First-principles data

* Ga3ZnMg12 (P4/mmm, No. 123): r²SCAN mean Bader charge (Zn) -2.52 e, mean Bader charge (Ga) -3.59 e
* B1 magnesium selenide: a hybrid's calculation of manganese's light (HSE06 ΔSCF on r²SCAN+U's structure, scaled to measurement) energy of Mn²⁺'s emission 1.965 eV
* ordered Cd0.5Zn0.5Se0.25Te0.75 (R3m, No. 160): PET-OMAD-S (machine-learned potential) formation energy -0.40 eV per atom
* SrSb4Te6I2 (C222_1, No. 20): HSE calculated band gap 1.13 eV
* SnEuTeO6 (P312, No. 149): r²SCAN plasma frequency 0.78 eV, rms Fermi velocity 0.91 ×10⁵ m/s, resistivity times mean free path 133 ×10⁻¹⁶ Ω m², lowest plasma frequency 0.66 eV, highest plasma frequency 0.83 eV, resistivity times mean free path along best axis 123 ×10⁻¹⁶ Ω m²
* CoYGe2 (Cmcm, No. 63): r²SCAN plasma frequency 4.62 eV, rms Fermi velocity 5.82 ×10⁵ m/s, resistivity times mean free path 13.7 ×10⁻¹⁶ Ω m², lowest plasma frequency 2.71 eV, highest plasma frequency 5.65 eV, resistivity times mean free path along best axis 9.34 ×10⁻¹⁶ Ω m²
* Ga3GeCN3 (Pm), at 1.5 GPa: PET-OMat-S (machine-learned potential) volume 11.8 Å³ per atom
* LaMgZn2Ga2 (P-3m1): r²SCAN formation energy -0.47 eV per atom